Simulation summary

[r2SCAN+rVV10] orthorhombic Ta2Mn2KN5 (space group Cmc2_1): theoretical density = 6.61 g/cm^3, formation energy with respect to competing phases = 102 meV per atom, crystal binding energy relative to isolated atoms = 5.77 eV/atom
[r2SCAN+U] rhombohedral IrNiF6 (space group R-3): theoretical minimum direct energy gap = 0.57 eV
[Tersoff (force field)] 2H-silicon carbide: mean atomic volume = 10 Å³/atom; vs experiment: volume 10.34 Å³/atom (diffraction)
[r2SCAN+rVV10] trigonal In5CaN2 (space group P-3m1): formation enthalpy = -0.4 eV/atom
[r²SCAN] tetragonal Pd2CaB2C (space group I4/mmm): ρph(300 K) along the best-conducting direction (r2SCAN) = 24.36 micro-ohm cm, ρ_max/ρ_min over crystal directions in r2SCAN = 1.11, phonon contribution to the resistivity at 77 K (Ziman formula, r2SCAN meta-GGA) = 2.71 micro-ohm cm, phonon-limited (1/ρ)(dρ/dT) at T = 300 K from r2SCAN = 0.429 % per K, r2SCAN Drude scattering time τ at 300 K = 12.3 fs, r2SCAN plasma frequency = 3.89 eV
[r²SCAN] rhombohedral AlNbTa6 (space group R-3m): current spin polarization P (majority minus minority) = 0.0 %, min. plasma freq. over all directions = 5.05 eV, plasma frequency maximized over polarization directions = 5.21 eV, ρλ = 8.8 10⁻¹⁶ Ω m², ρλ along the best axis = 8.5 10⁻¹⁶ Ω m², highest ρλ among the transport axes = 8.9 10⁻¹⁶ Ω m²
[r²SCAN] SrBe2P2 (space group I4/mmm): mean atomic volume = 17 Å³/atom
[r2SCAN+rVV10] monoclinic Ra3AsI3 (space group Cc): theoretical density = 6.35 g/cm^3, formation energy with respect to competing phases = 25 meV per atom, crystal binding energy relative to isolated atoms = 3.56 eV/atom